r2SCAN run on RhLaSi2 (No. 166) finished: EFG tensor eigenvalue V_zz for Si = 0.83 ×10²¹ V/m², η of the EFG at Si = 0.01
r2SCAN run on Zr2NpBa3O9 (No. 164) finished: formation energy relative to the convex hull = 18 meV atom⁻¹, cohesive energy = 6.68 eV atom⁻¹, D_calc = 6.89 g/cm3, ΔE_f with SOC = -3.516 eV atom⁻¹
r2SCAN+U+rVV10 run on MoCu2RbBr8 (No. 2) finished: formation energy relative to the convex hull = 45 meV atom⁻¹, D_calc = 4.37 g/cm3
r2SCAN run on YScAg2 (Fm-3m) finished: ħω_p = 4.73 eV, rms band velocity at the Fermi level = 5.43 ×10⁵ m/s, resistivity–mean free path product (ρλ) = 12.3 ×10⁻¹⁶ Ω m²
r2SCAN run on Ti3NbIn2N2 (P3m1) finished: cell volume per atom = 14.6 A^3/atom
r2SCAN+rVV10 run on NbTaAgS4 (No. 156) (remark: metallic, and in good metals electrons carry most of the heat) finished: K/μ = 2.13, longitudinal elastic wave velocity (v_l) = 4.12 km/s, v_t = 2.21 km/s, average sound velocity = 2.47 km/s, θ_D = 277 K, κ_min = 0.67 W/mK
WC run on defect chalcopyrite manganese selenogallate, -0.5% [001] uniaxial strain finished: largest single-site spin moment (m_max) = 4.192 μ_B [lab value: unstrained MnGa2Se4 (I-4): ordered moment 4.8 μB (for Mn, neutron powder diffraction at 4.2 and 3 K)]
r2SCAN+U run on 12R-FeLiRb2F6 (No. 166) finished: D_calc = 4.05 g/cm3, E_hull (compound itself excluded from the hull) = -9 meV atom⁻¹